r2SCAN meta-GGA predicts that ReO3 in contact with diamond(100) has an interface energy per unit area of 1.69 J/m².

r2SCAN meta-GGA gives VWAs4 [#8] a K0 of 139 GPa.

r2SCAN meta-GGA predicts that Zr6NiAu2 [#189] has a single-crystal elastic constant C11 of 170 GPa, a single-crystal elastic constant C12 of 105 GPa, a single-crystal elastic constant C13 of 103 GPa, a single-crystal elastic constant C33 of 138 GPa and a single-crystal elastic constant C44 of 20.9 GPa.

r2SCAN+U predicts that alpha-MnMoO4-type CrVO4 [C2/m] has a bandgap pressure coefficient αP of -15.7 meV/GPa, a calculated change in band gap per unit volumetric strain of 2.53 eV, a calculated slope of the minimum direct gap vs. ln(V/V0) of 2.17 eV, a d ln μ/d ln V of the magnetic moment μ of 0.22 and a bulk modulus of 161 GPa. As measured, CrVO4 (orthorhombic CrVO4-type (phase III), Cmcm) has a bulk modulus of 63 GPa (300 K, high-pressure powder XRD). As measured, CrVO4 (phase II) has a pressure slope of the gap of 1.9 meV/GPa (optical absorption).

r2SCAN meta-GGA predicts that Sc3PuS6 [#11] has a density-of-states mass of conduction electrons of 2.1 m₀, an effective density of states in the conduction band at 300 K of 7.6e+19 cm⁻³, an energy of the next same-spin conduction band above the lowest conduction band of 0.07 eV, a hole effective mass of 6.7 m₀, a valence band DOS mass of 8.3 m₀ and a valence-band effective DOS at 300 K of 6e+20 cm⁻³.

r2SCAN+rVV10 gives BaPd2Ga [#59] an average volume per atom of 23.2 Å³ per atom.

r2SCAN meta-GGA gives Ca3Al3SbSi2O14 [P321] a max. EO coefficient rij of 1.33 pm/V, a maximum electro-optic figure of merit n³r of 6.73 pm/V and a max. EO figure of merit n³r/εr (εr parallel to the field) of 0.50 pm/V.

r2SCAN meta-GGA predicts that ZnInPS [#160] (at a temperature of 600 K) has a cutoff frequency for 50% of the phonon heat transport in 100 nm grains of 56 cm⁻¹ and a cutoff frequency for 90% of the phonon heat transport in 100 nm grains of 101 cm⁻¹.